Calculated properties

rhombohedral Tl3AsSe3 (#160) was studied in BEEF-vdW, where its second-order elastic constant C33 equals 17.3 GPa, its second-order elastic constant C44 equals 4.3 GPa and its second-order elastic constant C66 equals 3.8 GPa. Experimentally, Tl3AsSe3 (R3m) has a C33 of 37.2 GPa (acoustic velocity) and a C44 of 8.15 GPa (acoustic velocity).
Within HSE06, hexagonal YRu2Cu3 (#191) is found to have a second-order elastic constant C33 of 273.2 GPa, a second-order elastic constant C44 of 63.95 GPa, a Hill-averaged Poisson ratio of 0.356, an isotropic aggregate VP of 4.943 km s⁻¹, a transverse acoustic velocity vT in polycrystalline form of 2.340 km s⁻¹ and an elastic-constant Debye temperature TD of 315.6 K.
Within rev-vdW-DF2, tetragonal CO2 (#136) is found to have a second-order elastic constant C33 of 12.97 GPa, a second-order elastic constant C44 of 8.02 GPa and a Hill-averaged Poisson ratio of 0.305. In experiments on CO2 (Pa-3), the Poisson's ratio is 0.26 (80 K).
Within PBE0, ZnSe is found to have a second-order elastic constant C33 of 87.6 GPa, a second-order elastic constant C44 of 40.4 GPa and a second-order elastic constant C66 of 40.4 GPa. In experiments on ZnSe (F-43m), the C44 is 40.7 GPa (cubic, single crystal, 298 K).
Within PBEsol, tetragonal K2SiBr6 (#87) is found to have a second-order elastic constant C33 of 19.60 GPa, a second-order elastic constant C44 of 4.64 GPa, a median photon energy of the optical transitions of 7.688 eV, a Hill-averaged Poisson ratio of 0.339, an isotropic aggregate VP of 2.346 km s⁻¹ and a transverse acoustic velocity vT in polycrystalline form of 1.159 km s⁻¹.